Calculated properties

formula	symmetry	functional	volume [Å³/atom]	expt.
Na3AlH6	P21/c	r2SCAN	11	volume = 11.48 Å³/atom (diffraction)